Simulation summary

molybdenum, (110)-oriented slab, ≈9-Å-thick layer; DFT (PBEsol); theoretical band gap 0.00 eV
NiCuAl (No. 156); DFT (PBE); density of states within about 0.2 eV of the Fermi level 0.534 states/eV per atom; mean Fermi velocity 4.899 10⁵ m/s
Cl2OF4 (No. 5); vdW-DF3-opt2; volume 14.7 Å³ per atom
YCoB4 (No. 63); r2SCAN meta-GGA; net magnetic moment 0.00 μB per atom
BiSb3Se6 (No. 8), free-standing 2D crystal, 2-layer stack; MACE-MPA-0+D3(BJ) (machine-learned potential); cleavage energy 0.36 J/m²
ScZrCo4Si4 (No. 123); PBEsol with the coupling to phonons; Sommerfeld coefficient γ 12.66 mJ/(mol K²)
copper (No. 225); DFT (PBE); volume 11.8 Å³ per atom [measured: volume = 11.81 Å³/atom (diffraction)]
Pt (Fm-3m), -1.2% biaxial strain in the (001) plane; DFT-LDA; resistivity times mean free path, ρλ (in the basal plane) 3.355 10⁻¹⁶ Ω m²; resistivity times mean free path, ρλ (along c) 3.484 10⁻¹⁶ Ω m²; energy relative to the unstrained cell 4.154 meV/atom; mean in-plane stress, positive in tension -3.868 GPa
cubic strontium zirconium trioxide (No. 221), external pressure of 3 GPa; DFT (PBEsol); lowest optical phonon at the zone centre (negative if imaginary) -77.32 cm⁻¹
CsPd2P2 (No. 123); r2SCAN meta-GGA; theoretical band gap 0.00 eV
Ba2TeO5 (No. 15); r2SCAN meta-GGA; net magnetic moment 0.00 μB per atom
BaCaGe4 (P6/mmm); DFT (PBEsol); density 5.22 g/cm³; states at Fermi level 0.44 per eV per atom